{"compound": "cubic HfRu (110)/tetragonal SrAu₂O₄ (112) interface", "method": "r2SCAN+rVV10", "remark": "this method failed a lab check: work of separation", "interface separation energy [J m⁻²]": 5.92}
{"compound": "CsKPtS₂", "space_group": "Imm2, orthorhombic", "method": "r2SCAN+rVV10", "E_hull [meV/atom]": 31, "cohesive energy of the solid [eV per atom]": 3.89, "ρ_calc [g/cm³]": 5.41, "formation energy with SOC [eV per atom]": -1.080}
{"compound": "Bi₂MnTiO₆", "space_group": "Pm, monoclinic", "method": "r2SCAN+U", "remark": "has imaginary modes", "frequency of the most unstable phonon mode [cm-1]": -83, "phonon cut-off frequency ν_max [cm-1]": 814, "highest longitudinal-optic mode frequency at the Brillouin zone centre [cm-1]": 793}
{"compound": "BaIrGa₂", "space_group": "P6₃/mmc, hexagonal", "method": "r2SCAN", "formation energy from the elements [eV per atom]": -0.58}
{"compound": "chalcopyrite CuBS₂", "system": "iron dopant on a boron site (Fe_B), 1/8 substitution", "method": "HSE06", "remark": "doubtful", "calculated largest gap near E_F [eV]": 1.417, "measured": "CuBS2 (I-42d): optical gap = 3.61 eV (at an unstated temperature, by diffuse reflectance, on a powder)"}
{"compound": "TaIrO₄", "space_group": "C2/m, monoclinic", "system": "(100) surface plane, thickness t = 11.9 Å", "method": "r2SCAN+D3(BJ)-ATM", "surface electron affinity χ [eV]": 5.36}
{"compound": "MnCo₃Zn₂", "space_group": "Cmmm, orthorhombic", "method": "r2SCAN + SOC", "spin magnetisation [T]": 1.22}
{"compound": "Zn₆SeSTe₄", "space_group": "I222, orthorhombic", "system": "-1.6% (010) biaxial strain", "method": "HSE06", "minimum optical phonon frequency ω_min at the Γ point (imaginary modes negative) [cm-1]": 49.51}
{"compound": "Ag₆Au₅Sb", "space_group": "C2/m, monoclinic", "method": "r2SCAN", "formation energy from the elements [eV per atom]": -0.01}
{"compound": "TlYbS₂", "space_group": "R3̄m, rhombohedral", "method": "r2SCAN", "remark": "without LO-TO splitting", "highest optical phonon frequency at Γ [cm-1]": 247}
{"compound": "Al₄B₃P₃As₄", "space_group": "R3m, rhombohedral", "system": "+1.5% [0001] uniaxial strain", "method": "SCAN", "hole effective mass (harmonic mean over directions) [m_e]": 0.297}
{"compound": "Ba₂HfF₈", "space_group": "Cm, monoclinic", "method": "r2SCAN", "mean net atomic charge of Ba from Bader analysis [e]": 1.74, "mean net atomic charge of Hf from Bader analysis [e]": 2.92, "mean net atomic charge of F from Bader analysis [e]": -0.80}